With DFT-r2SCAN, we obtain for La4Zn2S in C2/m a La-5d N(EF) per eV per La atom of 1.00, a La-4f N(EF) per eV per La atom of 0.096, a Zn-3d N(EF) per eV per Zn atom of 0.011 and a S-3p N(EF) per eV per S atom of 0.044.
With DFT-r2SCAN, we obtain for Zr3Ni3Sb4 in I-43d a mean atomic volume of 18.8 Å3/atom. In the lab, it shows a volume of 18.60 Å³/atom (295 K, diffraction).
With MACE-MPA-0+D3(BJ) (machine-learned potential), we obtain for Cu3NbSeTe3 in R3m an enthalpy of formation of -0.26 eV atom⁻¹.
Calculations on the (110) surface plane of CrRh4 in I4/m (8.4 Å film) with PBEsol+DMFT yield a largest paramagnetic-state d-shell local moment at long times of 1.554 μB, a maximum short-time (τ = 0) d-shell moment of 2.622 μB and a quasiparticle mass enhancement factor m*/mb of 1.748.
Calculations on a neutral cobalt vacancy defect (Vac_Co) in CoNiSi in Pnma (Co-rich) with DFT-r2SCAN yield a formation energy before relaxation of 1.05 eV and a ΔM_tot of 1.8 μB.
Calculations on PdAg2Ga8 in C2/m with DFT-r2SCAN yield an unscreened Drude plasma frequency ħω_p of 5.94 eV, a lowest principal unscreened plasma frequency of 4.98 eV, a lowest bulk plasmon energy of 13.68 eV, a negative of the ratio of the real to the imaginary part of the permittivity at 633 nm of 0.71, a solar absorptance at zero transmittance of 24 % and a VLT (10 nm film) of 12 %.
With DFT-r2SCAN, we obtain for HfSnO4 in P21/c a density of 8.29 g/cc, an energy above the lowest-energy combination of other phases of 29 meV/atom and an atomization energy per atom of 6.30 eV atom⁻¹.
With DFT-r2SCAN, we obtain for Pd4NiCuSn2 in Pmmm a density of states N(E) averaged over approximately EF ± 0.2 eV of 0.390 states/eV per atom.
With DFT-r2SCAN, we obtain for Cu2CoGeSe4 in I-4 an E_hull of 2 meV/atom, an atomization energy per atom of 3.64 eV atom⁻¹ and a density of 5.60 g/cc. Experimentally, Cu2CoGeSe4 (orthorhombic) has a density of 5.594 g/cm³ (X-ray density).
Calculations on Lu2S2O6ClF in Pm with DFT-r2SCAN yield a hole effective mass (harmonic mean over directions) of 4.495 mₑ and a frequency of the highest optical mode at Γ in the computed cell of 1049 1/cm.
With DFT-r2SCAN, we obtain for Li2HgSiS2Se2 in Aem2 an enthalpy of formation of -0.91 eV atom⁻¹.
With mBEEF, we obtain for FeNiAl2 in P4/mmm a mean atomic volume of 11.5 Å3/atom.